Crystal & Space group & System & Functional & Remark & Result & observed \\
\hline
Ba$_2$Gd$_2$Si$_4$O$_{13}$ & C2/c & at 600 K & r2SCAN meta-GGA & - & κ$_{lat}$ 1.6 W/m·K; monoisotopic lattice thermal conductivity 1.6 W/m·K; lattice thermal conductivity κ$_L$ for 100 nm grains 1.4 W/m·K; phonon thermal diffusivity D$_{ph}$ 0.58 mm²/s; isochoric volumetric heat capacity 2.69 MJ/(m³ K); heat-capacity-weighted anharmonic linewidth (% of frequency) 3.4 & - \\
α-platinum(IV) oxide & P-3m1 & at 300 K & r²SCAN+rVV10 & - & lattice thermal conductivity κ$_L$ of an individual 100 nm crystallite along the a axis 100 W/m·K; b-axis lattice thermal conductivity of a single 100 nm grain 100 W/m·K; c-axis lattice thermal conductivity of a single 100 nm grain 2.8 W/m·K & - \\
Ni$_8$Rh$_3$ & C2/m & (113) facet & r2SCAN meta-GGA & - & E$_{surf}$ 2.03 J/m2 & - \\
Sc$_5$CuGa$_4$ & P4/mmm & - & r2SCAN meta-GGA & - & electronic DOS at the Fermi energy 0.56 per eV per atom & - \\
CoPt$_2$O$_6$ & P-31m & - & r²SCAN+U & - & volume-normalised absorption cross-section of a small spherical particle in water over 400–700 nm 7.7 μm²/μm³; volume-normalised absorption cross-section of a small spherical particle in water over 700–1350 nm 12 μm²/μm³ & - \\
ZnTa2O6 & Imm2 & - & r2SCAN meta-GGA & signs depend on the cell's orientation & piezoelectric constant d15 64.1 pC/N; piezoelectric constant d24 3.4 pC/N; piezoelectric constant d31 -0.8 pC/N; piezoelectric constant d32 -1.0 pC/N; piezoelectric constant d33 0.6 pC/N & - \\
Gd$_3$UO$_4$Cl$_4$ & Pmm2 & - & r²SCAN+U & - & energy above hull (E$_{hull}$) 7 meV per atom; mass per unit volume 7.09 g/cc & - \\
CsReOF$_6$ & P2$_1$/c & - & r2SCAN meta-GGA & - & average Bader charge of Cs 0.97 e; average Bader charge of Re 3.39 e; average Bader charge of O -0.67 e; average Bader charge of F -0.62 e & - \\
Zr$_2$Rh$_6$B & Fm-3m & - & r2SCAN meta-GGA & - & shear modulus G 109 GPa; Young's modulus of elasticity 284 GPa & - \\
VMnFe$_4$Si$_2$ & R-3m & - & r2SCAN meta-GGA & - & C11 453 GPa; C12 154 GPa; C13 130 GPa; C33 458 GPa; C44 127 GPa; C14 -33.3 GPa & - \\
I41/amd Sn(110) on Cmce LaOS(111) & - & - & r²SCAN+rVV10 & - & minimum distance across the interface d$_{min}$ 2.68 Å; interfacial dipole shift 1.23 eV & - \\
AuGa$_2$ & Fm-3m & - & r2SCAN meta-GGA & - & bulk resistivity at room temperature 10.0 micro-ohm cm & resistivity = 13 μΩ cm (295 K, quoted from Jan et al.) \\
NiO & R-3m & -0.75% uniaxial strain along [1-100] & PBEsol+DMFT & - & largest screened d-shell local moment in the paramagnetic phase 1.877 μ_B; highest instantaneous on-site magnetic moment of the d electrons 1.908 μ_B & - \\
HfAuIn & F-43m & - & DFT (PBEsol) & - & electron effective mass m* 0.30 m₀ & - \\
fcc Au(111)/trigonal MgBr$_2$(0001) & - & - & r²SCAN+rVV10 & this method failed a lab check: work of separation & ideal work of separation 0.346 J/m2 & - \\
HfZrAg$_6$ & Pmm2 & - & r2SCAN meta-GGA & - & incompressibility 123 GPa & - \\
AgZn$_2$GaS$_4$ & I-42m & - & TASK & - & calculated difference between the minimum direct gap and the fundamental gap with the TASK functional 0.00 eV & - \\
Zn2Ga2Sn2Bi5Sb & C2 & - & PET-OMat-S (machine-learned potential) & - & incompressibility 34 GPa & - \\
ZrNbC$_2$ & R3m & - & MS2 & doubtful: it includes the strain energy of another functional's geometry & E$_{form}$ -0.51 eV/atom & - \\
Tl$_3$La$_2$DySe$_6$ & C2/m & - & r²SCAN+rVV10 & 4f levels left out & energy above hull (E$_{hull}$) 5 meV per atom; mass per unit volume 6.91 g/cc; energy of formation including the spin-orbit interaction -1.595 eV/atom & - \\
bilayer PtS$_2$ & - & - & r²SCAN+rVV10 & this method failed a lab check: work of separation & W$_{sep}$ 0.328 J/m2 & - \\
Ca$_2$MgN$_2$ & P2$_1$/c & - & r2SCAN meta-GGA & - & energy above hull (E$_{hull}$) 61 meV per atom; cohesion energy 4.00 eV/atom; mass per unit volume 2.81 g/cc & - \\
Na$_2$ZnGe$_2$Se$_6$ & I4/mcm & - & PBE0 & - & calculated direct gap E$_g$^dir 3.28 eV & - \\
NaIrS$_2$ & P-3m1 & (10-10) facet, 9.4 Å film & r2SCAN meta-GGA & - & E$_{surf}$ 0.93 J/m2 & - \\